DFT results

Compound, Space group, System, experiment, Functional, Remark, Highest Γ-point phonon frequency [cm^-1]
ordered Rb0.6Li0.4I, "Immm, #71", -, -, GGA-PBEsol, without LO-TO splitting, 307
Cd3SeTe2, I-4m2, on the lattice of Hg3SeTe2, -, GGA-PBEsol, without LO-TO splitting, 164
potassium struvite (KMgPO4·6H2O), -, -, -, r2SCAN+rVV10, has imaginary modes; without LO-TO splitting, 3514
Nb5Ru, "P4/mmm, #123", -, -, r²SCAN, without LO-TO splitting, 249
Y4FeGa12, "Im-3m, #229", -, -, r²SCAN, without LO-TO splitting, 235
Ca3MgO4, "P4/mmm, #123", -, -, r²SCAN, has imaginary modes; without LO-TO splitting, 611
Pd2Cu2Sn, "C2/m, #12", -, -, MACE-MPA-0 (machine-learned potential), without LO-TO splitting, 181
PbPO2Br, I4mm, -, -, GGA-PBEsol, without LO-TO splitting, 451
Sc2ZrRu3Si3, Amm2, -, -, PET-MAD-S 1.6 (machine-learned potential), without LO-TO splitting, 376
SnF4, "C2/c, #15", under 4 GPa pressure, -, r2SCAN+D3(BJ), without LO-TO splitting, 561
HF, Cmc21, at 1 GPa, -, rVV10, without LO-TO splitting, 3058
anatase TiO2, I41/amd, +0.8% uniaxial strain along [001], "unstrained TiO2 (anatase, I41/amd): highest zone-centre phonon = 639 cm⁻¹ (powder, Raman)", GFN1-xTB (tight binding), without LO-TO splitting, 538
NaH4WNS4, "I-4, #82", -, -, rVV10, without LO-TO splitting, 3183
AlVO4, "F-43m, #216", -, -, GGA-PBEsol, without LO-TO splitting, 1037
Ca3Al2As4, "Pnnm, #58", -, -, r²SCAN, without LO-TO splitting, 365
Ti3GaN, Cmcm, -, -, MACE-MPA-0 (machine-learned potential), without LO-TO splitting, 505
Ti4C3N, R-3m, -, -, r²SCAN, without LO-TO splitting, 738
In2Ga2P3Sb, Amm2, -, -, r²SCAN, without LO-TO splitting, 336
Mn3Rh, "Pm-3m, #221", "under biaxial strain of +2.25% in the (001) plane, other dimensions fixed", -, MACE-MPA-0 (machine-learned potential), without LO-TO splitting, 177
ZnMnGa4S8, "C2, #5", -, -, r²SCAN, without LO-TO splitting, 371
AlTi4N3 MAX phase, -, -, "highest zone-centre phonon = 592 cm⁻¹ (300 K, Raman scattering)", r²SCAN, without LO-TO splitting, 612
HfTaVO6, "P42nm, #102", -, -, r2SCAN+U, without LO-TO splitting, 838